- Y2Mn2O7 (Fd-3m, Z = 8, diffraction): unit cell volume (measured) 970.9 Å³, or 11.03 Å³ per atom